{"formula": "Rb2AuCd", "sg": "R3m, No. 160", "xc": "r²SCAN+rVV10", "calculated band gap [eV]": 0.0}
{"formula": "Sr2LaCu4O8", "sg": "Cmmm, No. 65", "xc": "DFT (r2SCAN)", "volume [Å³ per atom]": 13}
{"formula": "Ti6NbSb", "sg": "Amm2, No. 38", "xc": "DFT (r2SCAN)", "field gradient Vzz (Nb) [×10²¹ V/m²]": 4.70, "field gradient's asymmetry (Nb)": 0.93, "quadrupole coupling size (Nb) [MHz]": 36.3, "highest NQR line (Nb) [MHz]": 5.61, "field gradient Vzz (Sb) [×10²¹ V/m²]": 3.60, "field gradient's asymmetry (Sb)": 0.58}
{"formula": "NiAs-type AlP", "case": "substitutional C impurity at the P site, 1/18 substitution", "xc": "DFT (r2SCAN)", "lattice constant a [Å]": 3.562, "lattice constant c [Å]": 5.679, "mean distance from the doped site to its 6 nearest neighbours [Å]": 2.173, "change in volume per atom [%]": -2.074}
{"formula": "Na2LiIrO4", "sg": "P2/m, No. 10", "xc": "DFT (r2SCAN)", "electrons per atom (filled shells, Ir 5d)": 6.4, "band centre from the valence band top (filled shells, Ir 5d) [eV]": -4.08, "electrons per atom (filled shells, O 2p)": 5.0, "band centre from the valence band top (filled shells, O 2p) [eV]": -3.39}
{"formula": "NaMg2AlSeS3", "sg": "Cm, No. 8", "case": "-1% biaxial strain parallel to (010)", "xc": "DFT (r2SCAN)", "remark": "doubtful", "hole mass (harmonic mean over directions) [m_e]": 1.777}
{"formula": "AcSiS3", "sg": "P2_1/c, No. 14", "xc": "r²SCANh", "static dielectric constant": 12}
{"formula": "zinc-blende CdTe", "case": "H_i migration, charge state -1", "xc": "RPA+ on r²SCAN's orbitals", "remark": "this method missed its lab check", "migration barrier (in all three dimensions) [eV]": 0.77}
{"formula": "Cs2Te2", "sg": "Pbam, No. 55", "case": "p-type carriers", "xc": "HSE06 with spin–orbit coupling", "Seebeck coefficient at 300 K (doping 1e+18 per cm³) [μV/K]": 504, "Seebeck coefficient at 300 K (doping 1e+19 per cm³) [μV/K]": 310, "Seebeck coefficient at 300 K (doping 1e+20 per cm³) [μV/K]": 141, "Seebeck coefficient at 300 K (doping 1e+21 per cm³) [μV/K]": 76}
{"formula": "MgGa12Al6", "sg": "R-3, No. 148", "xc": "DFT (r2SCAN)", "permittivity at 633 nm (ε1)": -61, "permittivity at 633 nm (ε2)": 18}
{"formula": "Sr2TeF2", "sg": "I4/mmm, No. 139", "xc": "hybrid DFT (HSE06)", "calculated least direct gap [eV]": 3.47, "calculated band gap with spin-orbit coupling [eV]": 3.08}
{"formula": "Th2CP", "sg": "R-3m, No. 166", "xc": "DFT (r2SCAN)", "mean Bader basin volume (Th) [Å³]": 21.8, "mean Bader basin volume (C) [Å³]": 18.9, "mean Bader basin volume (P) [Å³]": 26.7}
{"formula": "SrSnSe2", "sg": "Pmc2_1, No. 26", "xc": "r²SCAN+rVV10", "bulk modulus [GPa]": 39}
{"formula": "YMnNiSi2", "sg": "I-4m2, No. 119", "xc": "DFT (r2SCAN)", "mean Bader basin volume (Y) [Å³]": 14.8, "mean Bader basin volume (Mn) [Å³]": 12.8, "mean Bader basin volume (Ni) [Å³]": 14.7, "mean Bader basin volume (Si) [Å³]": 18.4}
{"formula": "LiSr2InB4O10", "sg": "P2_1/c, No. 14", "xc": "DFT (r2SCAN)", "electrons per atom (filled shells, O 2p)": 5.0, "band centre from the valence band top (filled shells, O 2p) [eV]": -2.62}
{"formula": "RhBiS", "sg": "P213", "case": "at 3 GPa", "xc": "DFT (PBEsol)", "mean electron effective mass [electron masses]": 0.45}
{"formula": "hexagonal Mn3Ge", "case": "under uniaxial strain of -0.75% in the [0001] direction", "xc": "DFT (PBEsol)", "calculated band gap [eV]": 0.0, "experiment": "unstrained Mn3Ge (phase not stated): band gap = 0 eV (a metal, no gap)"}
{"formula": "Zn0.875Mg0.125Se0.25Te0.75/Cd0.875Mg0.125S on InP(001)", "xc": "HSE06 with spin–orbit coupling", "electron barrier from the first layer into the second [eV]": -0.962, "hole barrier from the first layer into the second [eV]": 1.36, "calculated first layer's gap [eV]": 1.91, "calculated second layer's gap [eV]": 2.31}
{"formula": "BaAlBO4", "sg": "Cm, No. 8", "xc": "diffusion Monte Carlo on cohesion (with LDA's fixed nodes)", "cohesive energy by diffusion Monte Carlo [eV per atom]": 6.30}
{"formula": "cubic KClO4", "sg": "F-43m", "xc": "DFT (r2SCAN)", "formation energy [eV per atom]": -0.7, "experiment": "KClO4 (Pnma): formation enthalpy = -434 kJ/mol (298 K)"}
{"formula": "CaGe3", "sg": "I4/mmm", "xc": "DFT (r2SCAN)", "superconducting temperature at other mu star (0.10) [K]": 8.5, "superconducting temperature at other mu star (0.16) [K]": 5.7}
{"formula": "monoclinic NdPO4", "xc": "r²SCAN0", "bulk modulus [GPa]": 132, "experiment": "bulk modulus = 127 GPa (polycrystal)"}
{"formula": "CdZnS2", "sg": "Pmn21", "xc": "DFT (r2SCAN)", "energy above hull [meV/atom]": 21, "cohesive energy [eV/atom]": 2.99, "density [g/cm³]": 4.50}
{"formula": "Mg2HgSSe2", "sg": "P3m1, No. 156", "xc": "DFT (PBEsol)", "elastic Debye temperature [K]": 202.7}